PBEsol gives antifluorite lithium sulfide (space group Fm-3m) a Poisson's ratio (Hill average) of 0.187, a longitudinal speed of sound in a polycrystal of 7.196 km/s, a transverse speed of sound in a polycrystal of 4.466 km/s and an elastic Debye temperature of 593.5 K.
PBE gives B2 IrAl a Poisson's ratio (Hill average) of 0.326, a longitudinal speed of sound in a polycrystal of 5.140 km/s, a transverse speed of sound in a polycrystal of 2.612 km/s and an elastic Debye temperature of 364.1 K.
PBEsol predicts that NaLi2Sb (space group Fm-3m) has a Poisson's ratio (Hill average) of 0.181, a longitudinal speed of sound in a polycrystal of 4.343 km/s, a transverse speed of sound in a polycrystal of 2.709 km/s and an elastic Debye temperature of 330.6 K.
PET-OMAD-S (machine-learned potential) gives aluminum nitride (space group F-43m) a Poisson's ratio (Hill average) of 0.253, a longitudinal speed of sound in a polycrystal of 10.35 km/s, a transverse speed of sound in a polycrystal of 5.952 km/s and an elastic Debye temperature of 898.9 K. Experiment gives AlN (P63mc) a Poisson's ratio of 0.24 (ceramic, 298 K, hot-pressed), a transverse speed of sound of 6.4 km/s (from the single-crystal elastic constants) and a Debye temperature of 967 K (from elastic constants, from the measured elastic constants of Gerlich). Experiment gives AlN (wurtzite, P63mc) a longitudinal speed of sound of 10127 m/s.
PBEsol gives sodium oxide (space group Fm-3m) (at 5 GPa) a Poisson's ratio (Hill average) of 0.271, a longitudinal speed of sound in a polycrystal of 6.747 km/s, a transverse speed of sound in a polycrystal of 3.784 km/s and an elastic Debye temperature of 534.1 K.
PBEsol predicts that NaCl-type potassium bromide has a Poisson's ratio (Hill average) of 0.276, a longitudinal speed of sound in a polycrystal of 3.069 km/s, a transverse speed of sound in a polycrystal of 1.706 km/s and an elastic Debye temperature of 172.6 K. When it is measured, the Poisson's ratio is 0.283 (rock salt, 298 K, Hill average of single-crystal constants, ultrasonic pulse), the longitudinal speed of sound is 3.032 km/s (NaCl structure, polycrystal, derived from elastic constants and density, VRH average), the transverse speed of sound is 1.695 km/s (isotropic speed) and the Debye temperature is 174 K (calorimetric, limit T to 0 K).
PBEsol predicts that B1 scandium phosphide has a Poisson's ratio (Hill average) of 0.236, a longitudinal speed of sound in a polycrystal of 7.440 km/s, a transverse speed of sound in a polycrystal of 4.373 km/s and an elastic Debye temperature of 550.0 K.
PBEsol predicts that zinc-blende gallium phosphide (space group F-43m) (biaxial ε∥ = +0.8%, (001) plane) has a Poisson's ratio (Hill average) of 0.235, a longitudinal speed of sound in a polycrystal of 6.072 km/s, a transverse speed of sound in a polycrystal of 3.572 km/s and an elastic Debye temperature of 432.4 K. Measurements on unstrained GaP (F-43m) find a Poisson's ratio of 0.31 (single crystal), a longitudinal speed of sound of 6.32 km/s (298 K), a transverse speed of sound of 3.75 km/s and a Debye temperature of 446 K (300 K).
PET-OMAD-S (machine-learned potential) predicts that β-gallium nitride has a Poisson's ratio (Hill average) of 0.265, a longitudinal speed of sound in a polycrystal of 7.159 km/s, a transverse speed of sound in a polycrystal of 4.049 km/s and an elastic Debye temperature of 596.0 K. When GaN (P63mc) is measured, the Poisson's ratio is 0.18 (single crystal, 298 K), the longitudinal speed of sound is 7.799 km/s (single crystal, average of measured single-crystal elastic constants), the transverse speed of sound is 4.44 km/s (from the single-crystal elastic constants) and the Debye temperature is 608 K.
PET-OMAD-S (machine-learned potential) gives lithium fluoride (space group Fm-3m) a Poisson's ratio (Hill average) of 0.231, a longitudinal speed of sound in a polycrystal of 7.730 km/s, a transverse speed of sound in a polycrystal of 4.575 km/s and an elastic Debye temperature of 753.9 K. Measurements on it find a Poisson's ratio of 0.214, a longitudinal speed of sound of 7.154 km/s (rock salt, 298 K, adiabatic, Hill average from single-crystal constants, ultrasonic pulse), a transverse speed of sound of 4.29 km/s (298 K) and a Debye temperature of 735 K (cubic).
PBEsol predicts that cubic BaF2 (space group Fm-3m) has a Poisson's ratio (Hill average) of 0.317, a longitudinal speed of sound in a polycrystal of 4.391 km/s, a transverse speed of sound in a polycrystal of 2.271 km/s and an elastic Debye temperature of 281.1 K. Experimentally, it has a Poisson's ratio of 0.31 (cubic, 293 K, polycrystal average from single-crystal data), a longitudinal speed of sound of 4.35 km/s (fluorite, polycrystal), a transverse speed of sound of 2.28 km/s (fluorite, polycrystal) and a Debye temperature of 283 K (cubic).
PBEsol gives cubic strontium stannate a Poisson's ratio (Hill average) of 0.236, a longitudinal speed of sound in a polycrystal of 6.912 km/s, a transverse speed of sound in a polycrystal of 4.065 km/s and an elastic Debye temperature of 561.5 K.